DFT results

At the DFT-r2SCAN level, HfPtGa2 (space group Cmcm) shows a computed bandgap of 0.00 eV.
According to DFT-HSE06, C<sub>3</sub>H<sub>10</sub>N<sub>2</sub>TeZn (space group No. 57) has a computed bandgap of 4.27 eV.
At the DFT-r2SCAN level, ScNbAs<sub>2</sub> (space group No. 160) shows a computed bandgap of 0.00 eV.
According to DFT-HSE06, K2Ag2HfTe4 (space group C222) has a computed bandgap of 1.99 eV.
At the DFT-HSE06 level, Ba<sub>5</sub>Ga<sub>6</sub> (space group No. 187) shows a computed bandgap of 0.00 eV.
At the DFT-HSE06 level, CuNb<sub>2</sub>O<sub>6</sub> (space group No. 2) (remark: not the ground state) shows a computed bandgap of 3.39 eV. As measured, CuNb2O6 (phase not stated) has a band gap of 1.9 eV.
At the r²SCAN+rVV10 level, C11H8FN3O (space group Pc) shows a computed bandgap of 2.25 eV.
According to DFT-HSE06, monoclinic BaPtO3 (barium platinate) (space group C2/m, no. 12) has a computed bandgap of 3.54 eV.
At the r²SCAN+rVV10 level, Fr<sub>2</sub>NiVS<sub>4</sub> (space group No. 70) shows a computed bandgap of 0.44 eV.
According to rVV10, a 2D form of NiS<sub>2</sub> (space group No. 14) (4 layers thick) has a computed bandgap of 0.19 eV. In experiments on bulk NiS2 (vaesite, Pa-3), the band gap is 0.3 eV (300 K, approximate value).
At the DFT-HSE06 level, RbK2TcO4 (space group I-42m) shows a computed bandgap of 2.08 eV.
According to B3LYP, Si (space group No. 12) (+4.5% (001) biaxial strain) has a computed bandgap of 1.11 eV. Experiment gives unstrained Si (diamond, Fd-3m) a band gap of 1.11 eV (298 K).
According to SCAN0, Ba<sub>2</sub>CuNiO<sub>4</sub> (space group No. 12) has a computed bandgap of 4.12 eV.
According to r²SCAN+rVV10, Ba3AsN (space group Pnma) has a computed bandgap of 0.52 eV.
At the DFT-r2SCAN level, Nb<sub>2</sub>CrSi<sub>6</sub> (space group No. 21) shows a computed bandgap of 0.00 eV.
According to DFT-HSE06, a chemically disordered alloy of CdS<sub>0.114</sub>Se<sub>0.886</sub> (space group No. 186) has a computed bandgap of 1.64 eV.
According to DFT-HSE06, PbFCl-type CaHCl has a computed bandgap of 4.97 eV.
According to DFT-r2SCAN, β-KBH<sub>4</sub> has a computed bandgap of 6.54 eV.
According to r²SCAN+rVV10, Cs<sub>3</sub>SiB<sub>11</sub>H<sub>2</sub> (space group No. 12) has a computed bandgap of 0.37 eV.
At the DFT-HSE06 level, Rh<sub>8</sub>GeSb<sub>2</sub> (space group No. 71) shows a computed bandgap of 0.00 eV.
According to SOGGA, Ca<sub>3</sub>SiO (space group No. 74) (uniaxially strained by -1% along [010]) has a computed bandgap of 0.00 eV. Experimentally, unstrained Ca3SiO (Imma) has a band gap of 0.87 eV (powder, diffuse reflectance).
According to DD-PBE0, wurtzite MgSe (space group No. 186) (+1.5% [11-20] uniaxial strain, lateral dimensions fixed) has a computed bandgap of 3.97 eV. As measured, unstrained MgSe (zinc blende, F-43m) has a band gap of 4.05 eV (300 K).
According to DFT-HSE06, MnSnF<sub>4</sub> (space group No. 15) has a computed bandgap of 4.05 eV.
At the r²SCAN+rVV10 level, CsRbMoSe<sub>4</sub> (space group No. 11) shows a computed bandgap of 1.42 eV.